r2SCAN+rVV10 run on interface between Pb(111) and LaGaO3(120) (remark: this method failed a lab check: a work of adhesion's change between two substrates) finished: ideal work of separation = 0.53 J/m^2, min(W_sep, 2γ_metal) = 0.53 J/m^2, Young's contact angle = 82 degrees
r2SCAN run on GdYAl6 intermetallic in P-6m2 finished: net magnetization = 0.00 μ_B/atom
HSE06 run on strontium lanthanum telluride (SrLa4Te5) in C2/m finished: calculated VBM–CBM gap = 0.00 eV
r2SCAN run on YScZn2Sn2 intermetallic in P63/mmc finished: free-carrier plasma frequency = 2.26 eV, √⟨v_F²⟩ = 4.97 ×10⁵ m/s, product of electrical resistivity ρ and carrier mean free path λ = 48.9 ×10⁻¹⁶ Ω m², minimum plasma frequency = 1.75 eV, largest intraband plasma frequency = 2.47 eV, best-axis ρλ = 41.6 ×10⁻¹⁶ Ω m²
PBEsol run on scandium indium germanide (Sc4In3Ge) in Pmm2 finished: N(E) within ~0.2 eV of EF = 0.880 states/eV per atom
r2SCAN run on Sc2MgIn in Cmcm (remark: metallic, and in good metals electrons carry most of the heat) finished: electronic contribution to the thermal conductivity at 300 K (Wiedemann–Franz law) = 30 W/(m·K), ratio of bulk modulus to shear modulus = 1.84, compressional wave velocity = 5.08 km s⁻¹, vt = 2.85 km s⁻¹, average speed of sound = 3.18 km s⁻¹, Debye temperature TD = 335 K, minimum lattice thermal conductivity = 0.75 W/(m·K)
r2SCAN run on cadmium platinum tin oxide (CdPtSn2O6) in Cmmm finished: DOS at the Fermi level (SOC included) = 0.08 per eV per atom
r2SCAN+rVV10 run on Cu2HgSiS4 in I-42m finished: lattice contribution to the thermal conductivity along a at 300 K (Boltzmann transport, r2SCAN functional) = 1.86 W/(m·K), lattice thermal conductivity along the b axis at 300 K (BTE, r2SCAN) = 1.86 W/(m·K), r2SCAN BTE lattice thermal conductivity along c at 300 K = 0.94 W/(m·K), phonon mean free path at 50% cumulative lattice thermal conductivity at 300 K (BTE, r2SCAN) = 43.8 nm, direction-averaged phonon thermal conductivity of the isotopically pure crystal at 300 K from the Boltzmann transport equation with r2SCAN = 1.56 W/(m·K), 4-phonon to total scattering rate ratio for heat-carrying modes (phonon BTE, r2SCAN, 300 K) = 31.4 %
r2SCAN run on scandium tantalum tungsten carbide (Sc2TaWC4) in P2/m finished: R at λ = 450 nm = 41 %, R at λ = 550 nm = 45 %, R at λ = 633 nm = 46 %, R at λ = 650 nm = 46 %
PBEsol run on cobalt nickel tungsten phosphide (CoNiW2P4) in P-3m1 finished: bulk resistivity at room temperature = 32.0 μΩ·cm
r2SCAN+rVV10 run on interface between TiAl(101) and MgO(110) finished: interlayer distance at the interface = 2.15 Å
B3LYP run on scheelite-type barium molybdate in I41/a finished: bulk elastic modulus = 56 GPa [lab value: bulk modulus 56 GPa (scheelite, high-pressure synchrotron powder X-ray diffraction)]